Calculated properties

crystal	symmetry	system	theory	volume per atom [Å^3/atom]	lab value
cubic Ta	No. 229	-	LDA	17.2	volume 18.06 Å³/atom (diffraction)
cubic CoFe7	No. 229	-	r2SCAN	11.5	-
monoclinic Mg4Ca3Si4	No. 8	-	r2SCAN	22.1	-
GaAlPSb	P3m1	-	PET-OMAD-S (machine-learned potential)	24.1	-
tetragonal YC2	-	at 3 GPa	r2SCAN	13.6	YC2 (I4/mmm) at ambient pressure: volume 13.95 Å³/atom (diffraction)
LiBaAgSe2	P3m1	-	r²SCAN+rVV10	25.8	-
orthorhombic PdLa2H2O2	No. 64	-	r2SCAN	15.0	-
trigonal Ca2SrF6	No. 164	-	r²SCAN+rVV10	14.1	-
monoclinic CuAgCs2O2	No. 12	-	r²SCAN+rVV10	27.0	-
orthorhombic LaSb2Te	No. 63	-	r²SCAN+rVV10	31.5	-
rhombohedral ordered In0.5Al0.5N	No. 160	-0.5% biaxial strain in the (0001) plane	PBEsol	12.8	-
ZnO	F-43m	-	WC	11.8	ZnO (P63mc): volume 11.80 Å³/atom (diffraction)
cubic CsGeI3	-	-	PET-MAD-S 1.6 (machine-learned potential)	42.0	CsGeI3 (R3m): volume 42.79 Å³/atom (293 K, diffraction)
tetragonal Ni2CaP2	No. 139	-	LDA	13.4	-
TaMo2Pt	P42/mmc	-	PBEsol	15.8	-
orthorhombic HAlO2	No. 31	-	PET-OMat-S (machine-learned potential)	7.3	volume 7.05 Å³/atom (diffraction)
cubic K	No. 225	-	r2SCAN	76.8	K (Im-3m): volume 75.62 Å³/atom (diffraction)
orthorhombic OsNCl4	No. 36	-	r2SCAN	27.1	-
CaC2-I	-	+0.5% uniaxial strain along [110]	PBEsol	15.5	unstrained CaC2 (P-1): volume 16.32 Å³/atom (diffraction)
trigonal B2NP	No. 156	at 3 GPa	GFN1-xTB (tight binding)	8.8	-
Y2CdP2Br2	R3m	-1.5% biaxial strain in the (0001) plane	r2SCAN	28.9	-
tetragonal B2AsSb	No. 115	at 12 GPa	r2SCAN	14.6	-
hexagonal Al4Mg	No. 194	-	r²SCAN+rVV10	17.0	-
wurtzite InP	-	-	rev-vdW-DF2	26.0	InP (F-43m): volume 25.41 Å³/atom (diffraction)
SbSI	C2/m	-	r²SCAN+rVV10	30.4	SbSI (Pnma): volume 29.73 Å³/atom (diffraction)
rhombohedral Sb	No. 166	-	LDA	29.8	volume 30.21 Å³/atom (299 K, diffraction)
orthorhombic ordered Cs0.2Rb0.8Br	No. 63	-	r²SCAN+rVV10	42.8	-
orthorhombic AlInPAs	No. 25	-	PET-OMAD-S (machine-learned potential)	24.0	-
Cs2HfF6	P-62m	-	HSEsol	16.5	Cs2HfF6 (P-3m1): volume 19.65 Å³/atom (diffraction)
tetragonal Pd7CrSi	No. 129	-	r2SCAN	15.0	-
Sc2HfNi2Ge3	Cmcm	-	r2SCAN	16.2	-
tetragonal Pd2Th2Se	No. 139	-	PBE	23.5	-